Simulation summary

RaMn2O3 (Immm) was studied in r²SCAN+U, where its energy above hull equals 0.0 meV/atom, its density equals 7.18 g/cm³ and its formation energy with spin-orbit coupling equals -2.238 eV/atom.

Zr3W2 (I4/mmm) was studied in HSE, where its calculated band gap equals 0.00 eV.

Within HSE, Co3Si (Pm-3m) is found to have a net magnetic moment of 1.29 μB per atom.

CuSn2S4 (I41/amd) was studied in GGA-PBEsol, where its lattice constant a equals 7.444 Å and its lattice constant c equals 10.52 Å.

Within r²SCAN, LaPd4Au (Cmmm) is found to have a colour CIELAB (L*) of 82, a colour CIELAB (a*) of -1, a colour CIELAB (b*) of 4 and a colour CIELAB (C*) of 4.

Within r²SCAN, CuCrHfSe4 (Imma) is found to have a mean electron effective mass of 0.29 electron masses.

Sr2Ta2O7 (Cmc21) was studied in r²SCAN (remark: signs depend on the cell's orientation), where its second-harmonic coefficient (d33) equals 0.96 pm/V, its second-harmonic coefficient (d31) equals 0.45 pm/V and its second-harmonic coefficient (d32) equals 0.24 pm/V.

Within r²SCAN+U shifted to the HSE06 gap, Cs2TlVOF5 (I4mm) is found to have an onset of direct absorption at 1 per μm of 5.62 eV, a calculated onset above band gap of 1.43 eV, an onset of direct absorption at 10 per μm of 6.62 eV, a direct absorption at 589 nm of 0.00 per μm and an efficiency of an ideal solar cell 0.5 μm thick by direct absorption of 0.0 %.

Within r²SCAN, SrCuSi (P63/mmc) is found to have a density of 4.383 g/cm³, a mean distance to the nearest neighbour of 2.682 Å, a lattice constant a of 4.083 Å, a lattice constant c of 9.407 Å and a mean distance from the Si site to its 3 nearest neighbours of 2.357 Å.

Ca3W2N6 (I4/mmm) (-3.6% biaxial strain in the (001) plane) was studied in r²SCAN, where its volume equals 12.9 Å³ per atom.

C12H10N2PtS2 (C2/c) was studied in r²SCAN+rVV10, where its bulk over shear modulus equals 2.62, its longitudinal sound speed equals 2.72 km/s, its transverse sound speed equals 1.37 km/s, its mean sound speed equals 1.54 km/s, its Debye temperature equals 207 K and its minimum lattice thermal conductivity equals 0.62 W/(m K).

CsLiZrF6 (P312) was studied in GGA-PBEsol (remark: without LO-TO splitting), where its highest zone-center phonon frequency equals 567 cm⁻¹.

A vanadium substitutional on magnesium in alpha-magnesium sulfate was studied in r²SCAN with HSE06 band edges, where its unpaired electrons (charge +2) equals 1, its unpaired electrons (charge +1) equals 2 and its unpaired electrons (charge 0) equals 3.

A zirconium substitutional on tantalum in TaIrSi (Pnma) (1 in 8) was studied in HSE12, where its density of states within about 0.4 eV of the Fermi level equals 0.189 states/eV per atom.

EuNpO4 (R-3m) was studied in r²SCAN, where its states at Fermi level with spin-orbit coupling equals 0.55 per eV per atom.

BiSn4Te2Se (P2/m) was studied in r²SCAN+rVV10, where its bulk modulus equals 51 GPa.

Ni5PtSn2 (I4/mmm) was studied in r²SCAN, where its unscreened plasma energy of free electrons equals 1.85 eV, its lowest plasmon equals 16.08 eV, its plasmonic quality −ε1/ε2 at 633 nm equals 0.50, its sunlight absorbed by an opaque piece equals 35 %, its daylight through a 10 nm film equals 23 % and its width of hyperbolic range equals 0.00 eV.

TiSiO4 (titanium orthosilicate) (Pnc2) was studied in SevenNet-0+D3(BJ) (machine-learned potential), where its lowest optical phonon at the zone centre (negative if imaginary) equals 170.9 cm⁻¹.

Within r²SCAN, Nb2Ru3Pd3 (Pmmm) is found to have a plasma frequency of 4.91 eV, a rms Fermi velocity of 4.56 ×10⁵ m/s, a resistivity times mean free path of 10.5 ×10⁻¹⁶ Ω m², a lowest plasma frequency of 3.85 eV, a highest plasma frequency of 5.67 eV and a resistivity times mean free path along best axis of 7.64 ×10⁻¹⁶ Ω m².

Tl2Ac2HfS6 (C2/m) was studied in r²SCAN+rVV10, where its electron mass (along b) equals 0.52 m_e, its electron mass (along a) equals 0.54 m_e and its electron mass (normal to the ab plane) equals 1.0 m_e.

Within r²SCAN, Sc2Se (P63/mmc) is found to have a lattice constant a of 3.593 Å, a lattice constant c of 12.28 Å, a density of 4.085 g/cm³ and a mean distance to the nearest neighbour of 2.736 Å.

Within DFT-LDA, Heusler ScPd2Sn (Fm-3m) is found to have a density of states within about 0.2 eV of the Fermi level of 0.498 states/eV per atom and a mean Fermi velocity of 4.942 10⁵ m/s.

Within AM05+SOC, CeCuSi (P63/mmc) is found to have a density of states within about 0.4 eV of the Fermi level of 2.763 states/eV per atom, a largest spin moment on one atom of 0.552 μB and a largest orbital moment on one atom, in size of 0.335 μB. Experiment gives it an ordered moment of 1.25 μB (polycrystal, for Ce, 2.5 K, neutron powder diffraction).

monoclinic strontium zinc tungstate was studied in GW (G0W0 from r²SCAN), where its calculated band gap equals 5.07 eV.